[SevenNet-0 (machine-learned potential)] Ti2Cr3 in I4/mmm, #139: cell volume per atom = 13.5 Å3/atom
[r2SCAN+rVV10] C15H17F2NO in P-1: cell volume per atom = 8.4 Å3/atom
[PBEsol] Cu2Ga2Ge in P-3m1, #164: cell volume per atom = 15.4 Å3/atom
[HSE06] β-NaFeO2-type MgSiN2, uniaxial strain ε = -0.8% along [001]: cell volume per atom = 10.5 Å3/atom
[N12] CoCuIn in I4mm, #107, at a pressure of 8 GPa: cell volume per atom = 13.1 Å3/atom
[r2SCAN] Nb2Ni2Au in P4/mbm, #127: cell volume per atom = 14.8 Å3/atom
[r2SCAN+rVV10] Ba2Mg2Sb3 in C2/m, #12: cell volume per atom = 34.0 Å3/atom
[r2SCAN] PtSi in P212121, #19: cell volume per atom = 15.1 Å3/atom [observed: PtSi (Pnma): volume 14.79 Å³/atom (diffraction)]
[r2SCAN+rVV10] Ba3Ru2O7 in Cmmm, #65: cell volume per atom = 14.3 Å3/atom
[HSE06+D3(BJ)] GaIBr in C2/m, #12: cell volume per atom = 35.6 Å3/atom
[r2SCAN] Sc4ZnGa3 in R-3m, #166: cell volume per atom = 18.6 Å3/atom
[r2SCAN+rVV10] Ca2H3I in P-3m1, #164: cell volume per atom = 16.4 Å3/atom
[SCAN] IrRhSn4 in P4/mmm: cell volume per atom = 20.8 Å3/atom
[r2SCAN] PdZn3 in I4/mmm, #139: cell volume per atom = 13.9 Å3/atom
[PBEsol] Cu3AsS4 in P-43m, -1.6% biaxial strain in the (001) plane: cell volume per atom = 17.7 Å3/atom [observed: unstrained Cu3AsS4 (Pmn21): volume 18.27 Å³/atom (diffraction)]
[r2SCAN+U] YMnO4 in I41/amd: cell volume per atom = 13.1 Å3/atom
[r2SCAN] Ni3Pt4 in R3: cell volume per atom = 13.6 Å3/atom
[rigid-ion Morse (force field)] Mg2ZnO3 in Cc, +2.4% biaxial strain in the (001) plane: cell volume per atom = 12.3 Å3/atom
[r2SCAN+rVV10] NiPSe3 in C2/m, #12: cell volume per atom = 21.5 Å3/atom
[r2SCAN] IrPb in Cmcm, #63: cell volume per atom = 21.1 Å3/atom [observed: IrPb (P63/mmc): volume 19.21 Å³/atom (diffraction)]
[r2SCAN+rVV10] C15H14BrNO3 in P-1: cell volume per atom = 9.4 Å3/atom
[vdW-DF3-opt2] Ni3Se2 in Cmcm, #63: cell volume per atom = 13.8 Å3/atom [observed: Ni3Se2 (R32): volume 15.22 Å³/atom (diffraction)]
[r2SCAN] YIr2Ga3 in Cmcm, #63: cell volume per atom = 17.3 Å3/atom
[PET-MAD-S 1.6+D3(BJ) (machine-learned potential)] PdPtSn2S8 in P-1, #2, (100) biaxial strain, ε = +1.2%: cell volume per atom = 21.1 Å3/atom